DFT (LDA) run on seligmannite PbCuAsS₃ finished: atomic volume = 21.1 Å3/atom [experiment: volume 22.44 Å³/atom (diffraction)]
hybrid DFT (HSE06) run on hexagonal ordered Ba₀.₅Ca₀.₅P (space group P6̄m2, No. 187) finished: atomic volume = 29.0 Å3/atom